LDA gives SnZrSe4 (I-4) a Hill-averaged shear modulus GH of 7.85 GPa, a Young's modulus E in the Hill approximation of 20.91 GPa, a second-order elastic constant C11 of 25.28 GPa, a second-order elastic constant C12 of 14.31 GPa and a second-order elastic constant C13 of 19.86 GPa.
PBEsol predicts that cubic ordered Sn0.125Si0.875 (P-43m) has a Hill-averaged shear modulus GH of 51.99 GPa, a Young's modulus E in the Hill approximation of 129.2 GPa, a highest Γ-point phonon frequency of the simulation cell of 475.1 1/cm, a mixing energy relative to Sn and Si in the Fd-3m structure of 72.30 meV per atom, a Poisson's ratio (Hill) of 0.243 and a Vickers hardness (empirical model) of 7.850 GPa.
PBEsol predicts that tetragonal AsB2N (P-4m2) has a Hill-averaged shear modulus GH of 175.5 GPa, a Young's modulus E in the Hill approximation of 410.1 GPa, a highest Γ-point phonon frequency of the simulation cell of 940.3 1/cm, a mixing energy relative to BN and BAs in the F-43m structure of 714.3 meV per atom, a Poisson's ratio (Hill) of 0.169 and a polycrystalline longitudinal sound velocity of 9.522 km/s.
PET-OMAD-S (machine-learned potential) predicts that tetragonal magnesium germanium nitride (I-42d) has a Hill-averaged shear modulus GH of 76.63 GPa, a Young's modulus E in the Hill approximation of 196.6 GPa, a second-order elastic constant C11 of 238.2 GPa, a second-order elastic constant C12 of 94.95 GPa, a second-order elastic constant C13 of 131.6 GPa and a second-order elastic constant C33 of 172.4 GPa.
PET-OMAD-S (machine-learned potential) predicts that Heusler Au2InZr (Fm-3m) has a Hill-averaged shear modulus GH of 24.99 GPa, a Young's modulus E in the Hill approximation of 70.40 GPa, a second-order elastic constant C11 of 138.8 GPa, a second-order elastic constant C12 of 123.6 GPa, a second-order elastic constant C44 of 52.26 GPa and a Poisson's ratio (Hill) of 0.409.
r2SCAN predicts that BaAgBi (P63/mmc) has a Hill-averaged shear modulus GH of 24.34 GPa, a Young's modulus E in the Hill approximation of 60.10 GPa, a second-order elastic constant C11 of 88.83 GPa, a second-order elastic constant C12 of 31.51 GPa, a second-order elastic constant C13 of 18.48 GPa and a second-order elastic constant C33 of 46.79 GPa.
PET-OMAD-S (machine-learned potential) predicts that cubic Al4CoRu3 (Im-3m) has a Hill-averaged shear modulus GH of 108.8 GPa, a Young's modulus E in the Hill approximation of 276.3 GPa, a highest Γ-point phonon frequency of the simulation cell of 383.5 1/cm, a mixing energy relative to RuAl and CoAl in the Pm-3m structure of -7.631 meV per atom, a Poisson's ratio (Hill) of 0.270 and a polycrystalline longitudinal sound velocity of 6.711 km/s.
PET-MAD-S 1.6 (machine-learned potential) gives rhombohedral ordered AlP0.75As0.25 (R3m) a Hill-averaged shear modulus GH of 45.39 GPa, a Young's modulus E in the Hill approximation of 113.7 GPa, a second-order elastic constant C11 of 146.3 GPa, a second-order elastic constant C12 of 46.71 GPa, a second-order elastic constant C13 of 36.72 GPa and a second-order elastic constant C33 of 156.7 GPa.
PBEsol predicts that monoclinic Al2Cu3O6Rh (C2/m) has a Hill-averaged shear modulus GH of 69.49 GPa, a Young's modulus E in the Hill approximation of 184.9 GPa, a highest Γ-point phonon frequency of the simulation cell of 710.6 1/cm, a mixing energy relative to CuRhO2 and CuAlO2 in the R-3m structure of -11.46 meV per atom, a Poisson's ratio (Hill) of 0.331 and a polycrystalline longitudinal sound velocity of 6.821 km/s.
MEAM (force field) predicts that rhombohedral iron palladium (R-3m) has a Hill-averaged shear modulus GH of 47.56 GPa, a Young's modulus E in the Hill approximation of 130.5 GPa, a second-order elastic constant C11 of 292.7 GPa, a second-order elastic constant C12 of 161.7 GPa, a second-order elastic constant C13 of 114.6 GPa and a second-order elastic constant C33 of 203.1 GPa.
PBEsol predicts that antifluorite Mg2Ge (Fm-3m) (at 1.5 GPa) has a Hill-averaged shear modulus GH of 45.26 GPa, a Young's modulus E in the Hill approximation of 108.0 GPa, a second-order elastic constant C11 of 120.1 GPa, a second-order elastic constant C12 of 28.02 GPa, a second-order elastic constant C44 of 44.75 GPa and a Poisson's ratio (Hill) of 0.193. In experiments on Mg2Ge (Fm-3m) at ambient pressure, the shear modulus is 46.8 GPa (Voigt average from measured stiffnesses), the C11 is 117.9 GPa, the C12 is 23 GPa and the C44 is 47 GPa (single crystal, 298 K, adiabatic).
PET-MAD-S 1.6 (machine-learned potential) gives orthorhombic OP2Si2 (Cmc2_1) a Hill-averaged shear modulus GH of 40.74 GPa, a Young's modulus E in the Hill approximation of 90.30 GPa, a Poisson's ratio (Hill) of 0.108, a polycrystalline longitudinal sound velocity of 6.215 km/s, a polycrystalline shear wave velocity of 4.119 km/s and a θD^el of 506.8 K.
MACE-MPA-0 (machine-learned potential) gives MnGeO4 (Cmmm) (remark: not the ground state) a Hill-averaged shear modulus GH of 108.2 GPa and a Young's modulus E in the Hill approximation of 271.0 GPa.
LDA predicts that cubic FI3Rb4 (Pm-3m) has a Hill-averaged shear modulus GH of 6.94 GPa, a Young's modulus E in the Hill approximation of 18.12 GPa, a highest Γ-point phonon frequency of the simulation cell of 112.7 1/cm, a Poisson's ratio (Hill) of 0.305, a polycrystalline longitudinal sound velocity of 2.581 km/s and a polycrystalline shear wave velocity of 1.367 km/s.
PET-OMAD-S (machine-learned potential) predicts that hexagonal beryllium (P6_3/mmc) has a Hill-averaged shear modulus GH of 133.7 GPa, a Young's modulus E in the Hill approximation of 292.2 GPa, a second-order elastic constant C11 of 280.2 GPa, a second-order elastic constant C12 of 39.33 GPa, a second-order elastic constant C13 of 32.14 GPa and a second-order elastic constant C33 of 308.5 GPa. Measurements on it find a shear modulus of 147 GPa (isotropic), a Young's modulus of 290 GPa (293 K), a C11 of 288.8 GPa (hcp, single crystal, 298 K), a C12 of 26.7 GPa (single crystal, 298 K, adiabatic), a C13 of 14 GPa (single crystal, 300 K) and a C33 of 336.4 GPa (hcp, single crystal, 298 K).
PBEsol gives tetragonal ordered AlP0.5As0.5 (P-4m2) a Hill-averaged shear modulus GH of 42.70 GPa, a Young's modulus E in the Hill approximation of 108.6 GPa, a second-order elastic constant C11 of 144.9 GPa, a second-order elastic constant C12 of 33.53 GPa and a second-order elastic constant C13 of 59.99 GPa.
PBEsol predicts that tetragonal AuInSb (P4/nmm) has a Hill-averaged shear modulus GH of 11.66 GPa, a Young's modulus E in the Hill approximation of 33.35 GPa, a second-order elastic constant C11 of 95.01 GPa, a second-order elastic constant C12 of 78.05 GPa, a second-order elastic constant C13 of 66.23 GPa and a second-order elastic constant C33 of 101.0 GPa.
PET-OMAD-S (machine-learned potential) predicts that LiSbTe2 (R-3m) has a Hill-averaged shear modulus GH of 22.08 GPa, a Young's modulus E in the Hill approximation of 53.33 GPa, a second-order elastic constant C11 of 61.21 GPa, a second-order elastic constant C12 of 17.76 GPa, a second-order elastic constant C13 of 16.54 GPa and a second-order elastic constant C33 of 50.69 GPa.
PET-OMAD-S (machine-learned potential) predicts that muriate of potash has a Hill-averaged shear modulus GH of 9.80 GPa, a Young's modulus E in the Hill approximation of 24.87 GPa, a second-order elastic constant C11 of 41.25 GPa, a second-order elastic constant C12 of 6.20 GPa, a second-order elastic constant C44 of 6.51 GPa and a Poisson's ratio (Hill) of 0.268. In experiments on it, the shear modulus is 9.4 GPa (sylvite, 298 K, isotropic average), the Young's modulus is 24 GPa (298 K, forged single crystal), the C11 is 40.69 GPa (cubic, single crystal, 298 K), the C12 is 6.9 GPa (cubic, single crystal, 298 K, adiabatic), the C44 is 6.34 GPa (single crystal, 298 K) and the Poisson's ratio is 0.27 (sylvite).
PBEsol predicts that rhombohedral sodium acid fluoride (R-3m) has a Hill-averaged shear modulus GH of 10.70 GPa, a Young's modulus E in the Hill approximation of 29.13 GPa, a second-order elastic constant C11 of 45.08 GPa, a second-order elastic constant C12 of 18.78 GPa and a second-order elastic constant C13 of 28.55 GPa.
PBEsol gives rhombohedral ordered Ga0.5AlIn0.5O3 (R3) a Hill-averaged shear modulus GH of 101.3 GPa, a Young's modulus E in the Hill approximation of 262.0 GPa, a second-order elastic constant C11 of 383.2 GPa, a second-order elastic constant C12 of 168.1 GPa, a second-order elastic constant C13 of 118.1 GPa and a second-order elastic constant C33 of 333.5 GPa.
PET-OMat-S (machine-learned potential) predicts that tetragonal Al3PtRhRu (P4mm) has a Hill-averaged shear modulus GH of 92.48 GPa, a Young's modulus E in the Hill approximation of 238.8 GPa, a second-order elastic constant C11 of 285.5 GPa, a second-order elastic constant C12 of 159.6 GPa, a second-order elastic constant C13 of 120.8 GPa and a second-order elastic constant C33 of 339.9 GPa.
PET-OMat-S (machine-learned potential) gives rhombohedral ordered Sc0.5In0.5N (R3m) a Hill-averaged shear modulus GH of 47.65 GPa, a Young's modulus E in the Hill approximation of 127.1 GPa, a second-order elastic constant C11 of 212.2 GPa, a second-order elastic constant C12 of 97.19 GPa, a second-order elastic constant C13 of 78.37 GPa and a second-order elastic constant C33 of 213.6 GPa.
r2SCAN gives matteuccite (H3NaO5S) a Hill-averaged shear modulus GH of 13.69 GPa, a Young's modulus E in the Hill approximation of 35.40 GPa, a Poisson's ratio (Hill) of 0.292, a polycrystalline longitudinal sound velocity of 4.655 km/s, a polycrystalline shear wave velocity of 2.522 km/s and a θD^el of 380.8 K.